Computed values

When YPO4 (I41/amd) is measured, the standard entropy is 93.84 J/(mol K) (298.15 K, experimental value quoted from Gavrichev et al. 2010). With GGA-PBEsol, we obtain for xenotime yttrium phosphate (YPO4) in I41/amd an entropy at 298.15 K of 93.54 J/(mol K).
Experiment gives NbB2 (P6/mmm) at ambient pressure a standard entropy of 37.66 J/(mol K) (298 K). With GGA-PBEsol, we obtain for AlB2-type niobium diboride (NbB2) in P6/mmm (pressurized to 8 GPa) an entropy at 298.15 K of 37.08 J/(mol K).
Experiment gives SiO2 (P42/mnm) a standard entropy of 24 J/(mol K) (polycrystal, 298.15 K, thermal relaxation calorimetry). Calculations on stishovite (silica) (SiO2) in P42/mnm with GGA-PBEsol yield an entropy at 298.15 K of 25.272 J/(mol K).
In the lab, PtS (P42/mmc) shows a standard entropy of 55.1 J/(mol K) (298 K). With PET-OMAD-S (machine-learned potential), we obtain for PtS in P42/mmc an entropy at 298.15 K of 59.40 J/(mol K).
Calculations on the tantalum hafnium carbide TaHfC2 in P-3m1 with PET-OMAD-S (machine-learned potential) yield an entropy at 298.15 K of 88.12 J/(mol K).
With PET-OMAD-S (machine-learned potential), we obtain for Sn3STe2 in P-3m1 an entropy at 298.15 K of 290.16 J/(mol K).
With PET-OMAD-S (machine-learned potential), we obtain for AlBAs2 in P-4m2 an entropy at 298.15 K of 92.96 J/(mol K).
Measurements on ZnS (sphalerite, F-43m) at ambient pressure find a standard entropy of 57.7 J/(mol K) (298.15 K). Calculations on 2H-zinc sulfide (ZnS) (pressurized to 5 GPa) with GGA-PBEsol yield an entropy at 298.15 K of 57.26 J/(mol K).
With PET-OMAD-S (machine-learned potential), we obtain for the beryllium cadmium zinc telluride BeCdZnTe3 in P3m1 an entropy at 298.15 K of 233.94 J/(mol K).
Calculations on the tantalum molybdenum nitride Ta2MoN3 in P-6m2 with GGA-PBEsol yield an entropy at 298.15 K of 108.06 J/(mol K).
With PET-OMAD-S (machine-learned potential), we obtain for the sodium niobium sulfide NaNbS2 in P63/mmc an entropy at 298.15 K of 100.12 J/(mol K).
Measurements on TiB2 (P6/mmm) at ambient pressure find a standard entropy of 28.5 J/(mol K) (298.15 K). Calculations on hexagonal titanium diboride (TiB2) (pressurized to 2.5 GPa) with PET-OMAD-S (machine-learned potential) yield an entropy at 298.15 K of 27.360 J/(mol K).
Experimentally, Ca (fcc, Fm-3m) at ambient pressure has a standard entropy of 41.6 J/(mol K) (298 K). Calculations on alpha-calcium (Ca) (pressurized to 6 GPa) with GGA-PBEsol yield an entropy at 298.15 K of 37.23 J/(mol K).
In experiments on PbFCl (P4/nmm), the standard entropy is 121.8 J/(mol K) (298 K). With PET-OMAD-S (machine-learned potential), we obtain for matlockite (PbFCl) an entropy at 298.15 K of 120.09 J/(mol K).
Experimentally, SiC (phase not stated) at ambient pressure has a standard entropy of 3.935 cal/(mol K) (298 K). Calculations on 2H-silicon carbide (SiC) (pressurized to 6 GPa) with PET-OMAD-S (machine-learned potential) yield an entropy at 298.15 K of 16.728 J/(mol K).
Calculations on 3R-calcium disilicide (CaSi2) with PET-OMAD-S (machine-learned potential) yield an entropy at 298.15 K of 75.30 J/(mol K).
In experiments on AlN (P63mc) at ambient pressure, the standard entropy is 20.17 J/(mol K) (298.15 K). Calculations on wurtzite AlN in P63mc (at 15 GPa) with GGA-PBEsol yield an entropy at 298.15 K of 19.594 J/(mol K).